Q: What does DFT-LDA give for demicheleite-(Br) (BiSBr) (Pnma)?
A: The lattice constant a is 7.982 Å, the lattice constant b is 3.998 Å and the lattice constant c is 9.568 Å.
Experiment gives it a = 8.02, b = 4.01, c = 9.7 Å (diffraction, on the paper's own axes).

Q: What does PBEsol+DMFT give for Ba2PtNi3 (R-3m)?
A: The largest lasting moment of a d shell in the paramagnet is 0.086 μB, the largest instantaneous moment of a d shell is 0.928 μB and the mass enhancement of the quasiparticles is 1.405.

Task: estimate the DFT (r2SCAN) result for Mg2WO5 (Cmcm).
Answer: gap slope with pressure -5.2 meV/GPa, calculated gap slope with log volume 0.64 eV, calculated least direct gap slope with log volume -0.09 eV and hydrostatic bulk modulus 125 GPa

Task: estimate the PET-MAD-S 1.6 (machine-learned potential) result for RbLiTeBr6 (P312).
Answer: elastic constant C44 5.54 GPa, Poisson's ratio (Hill average) 0.303, longitudinal speed of sound in a polycrystal 2.296 km/s, transverse speed of sound in a polycrystal 1.222 km/s and elastic Debye temperature 122.0 K

Q: What does DFT (r2SCAN) give for monoclinic Ag3(AsO4)2 (#14)?
A: The mean electron mass is 3.20 electron masses.

Q: What does DFT (r2SCAN) give for Pd2MnAl (P4/mmm)?
A: The mean Bader charge (Pd) is -1.26 e, the mean Bader charge (Mn) is 0.85 e and the mean Bader charge (Al) is 1.67 e.

Task: estimate the r2SCAN+U result for Tl3Mo10O30 (C2/m).
Answer: electrons per atom (filled shells, O 2p) 4.7 and band centre from the Fermi level (filled shells, O 2p) -4.75 eV

Task: estimate the MACE-MPA-0 (machine-learned potential) result for rhombohedral CsKS (#166).
Answer: bulk modulus 15 GPa

Task: estimate the DFT (PBEsol) result for Cr3BeSiB4 (Imm2).
Answer: volume 8 Å³ per atom

Task: estimate the hybrid DFT (HSE06) result for p-type carriers in tetragonal DyBi2O4Cl (#123).
Answer: Seebeck coefficient at 900 K (doping 1e+18 per cm³) 733 μV/K, Seebeck coefficient at 900 K (doping 1e+19 per cm³) 535 μV/K, Seebeck coefficient at 900 K (doping 1e+20 per cm³) 339 μV/K and Seebeck coefficient at 900 K (doping 1e+21 per cm³) 164 μV/K

Task: estimate the r2SCAN with HSE06 band edges result for VCo2Ga on c-BN(001) (remark: this method failed its lab check).
Answer: electron barrier 2.32 eV and hole barrier 3.46 eV

Q: What does r2SCAN+rVV10 give for substitutional Co on the As site in tetragonal Ni5GaAs (#123) (1 in 4)?
A: The substitution energy is 2.9 eV.